Compound  Space group  Case  Method  Remark  Result  experimental value
TiCoMnSi2  I-4m2, #119  -  HSE06  -  electronic density of states near the Fermi level (within about 0.2 eV) 0.220 states/eV per atom; spin polarization near the Fermi level 38.89 %; largest local magnetic moment (spin contribution) 3.336 Bohr magnetons  -
ZrHfO4  Pc, #7  Mg-on-Hf substitution adjacent to a W-on-Hf substitution, chemically ordered alloy  PBE0  -  metastable (3-/4-) charge transition level above the VBM 5.73 eV  -
MnCrSi2  P2_1, #4  -  r²SCAN  -  net magnetization 0.73 T; spin polarization at EF -77 %  -
IrRb2Cl2Br4  I4/mmm, #139  -  BLYP  -  calculated band gap 0.0 eV  -
TiPbKCl6  Cc, #9  -  r2SCAN+U+rVV10  -  net magnetization 0.050 T  -
SnMnSr2Se5  Cmc2_1, #36  -  r2SCAN+rVV10  -  average Bader volume of Sr 19.5 Å^3; average Bader volume of Mn 14.5 Å^3; average Bader volume of Sn 17.7 Å^3; average Bader volume of Se 33.6 Å^3  -
CsAgF3  I4/mcm  (100) surface, ending in F over CsAgF  r²SCAN  -  local moment on the silver atoms nearest the surface 0.40 Bohr magnetons  -
Mg8RhGe2  C2/m  -  r²SCAN  -  E_form -0.2 eV per atom  -
V2Ti4W2Ta  C2/m, #12  -  MACE-MPA-0 (machine-learned potential)  -  E_form 0.0 eV per atom  -
MnGeOTe  P2_1/m, #11  -  r²SCAN  -  per-atom electron population of the occupied Mn(3d) states 5.5; occupied Mn 3d band centre relative to the VBM -3.38 eV; per-atom electron population of the occupied Ge(4s) states 1.5; occupied Ge 4s band centre relative to the VBM -6.91 eV; per-atom electron population of the occupied Ge(4p) states 1.4; occupied Ge 4p band centre relative to the VBM -4.78 eV  -
SrBaKO6I  R3, #146  -  MACE-MPA-0 (machine-learned potential)  -  bulk modulus K 43 GPa  -
PtIr2(NH3)10Cl10  C2/m  -  r2SCAN+rVV10  -  distance between the nearest nitrogen and hydrogen atoms 1.02 angstrom; distance between the nearest iridium and nitrogen atoms 2.07 angstrom; distance between the nearest hydrogen and chlorine atoms 2.16 angstrom; distance between the nearest platinum and chlorine atoms 2.32 angstrom; distance between the nearest iridium and chlorine atoms 2.37 angstrom  -
(101)-oriented MgCa3Sr4 surface  P4/mmm, #123  Ca termination above Sr and Mg and, on the other side, Sr termination above Ca and Sr  r²SCAN  -  average surface formation energy 0.51 J/m²; average isotropic surface stress (positive = tensile) 0.3 N/m  -
Mn2RhPt  I4/mmm  (112) surface  r²SCAN  -  surface energy σ 1.9 J/m²  -
BaPb2MnSe4  Cmcm  -  r2SCAN+rVV10  -  per-atom electron population of the occupied Ba(5p) states 6.0; occupied Ba 5p band centre relative to the VBM -13.40 eV; per-atom electron population of the occupied Pb(6s) states 1.9; occupied Pb 6s band centre relative to the VBM -7.48 eV; per-atom electron population of the occupied Pb(6p) states 1.6; per-atom electron population of the occupied Mn(3d) states 5.3  -
BiSeO3Cl  Pnma, #62  -  r2SCAN+rVV10  -  average volume per atom 17 Å3/atom  BiSeO3Cl (Pna21): volume = 18.27 Å³/atom (diffraction)
MoNbSr2O6  P2_1/c, #14  -  r2SCAN+U  -  E above hull 0.0 meV/atom; mass density 5.83 g/cm3  -
MnNi3  Pmmn  -  r2SCAN + spin-orbit coupling  -  spin-only magnetisation 1.46 T  MnNi3 (L1_2, Pm-3m): saturation magnetisation = 1 T
CuPt2Mg3La3  P-62m, #189  -  r²SCAN  -  superconducting Tc for a Coulomb pseudopotential of 0.10 1.1 K; superconducting Tc for a Coulomb pseudopotential of 0.16 0.29 K  -
tetragonal InGaP2(100) [zincblende (110)]/cubic indium phosphide (110) interface  -  -  HSE06  not checked against measurements  VBO (film − the substrate) -0.02 eV; CBO (film − the substrate) 0.38 eV  -
cubic strontium titanate (110)/cubic silicon(110) interface, lattice match 2  -  -  r2SCAN+rVV10 with HSE06 band edges  -  VBO (film − the substrate) -3.03 eV; CBO (film − the substrate) -0.806 eV  the interface of Si with SrTiO3: valence band offset = 2.65 eV (Si's edge is the higher, film, depends on oxygen content, XPS), conduction band offset = 0 eV (in size, photoemission)
a-ZrO2 with a largely disordered Ba3Lu metal gate, with 4.5 interfacial O atoms per nm²  -  -  r2SCAN with HSE06 band edges  a learned potential made the glass; doubtful  p-SBH 4.412 eV  -
ScTi2Co3  P4/mmm  -  GGA-PBEsol  -  bulk modulus K 141 GPa  -
Cs2Zn(SO4)2·6H2O  P21/c  -  r²SCAN  -  E above hull 0.0 meV/atom; cohesive energy of the solid 3.86 eV per atom; mass density 2.90 g/cm3  density = 2.8753 g/cm³ (293 K)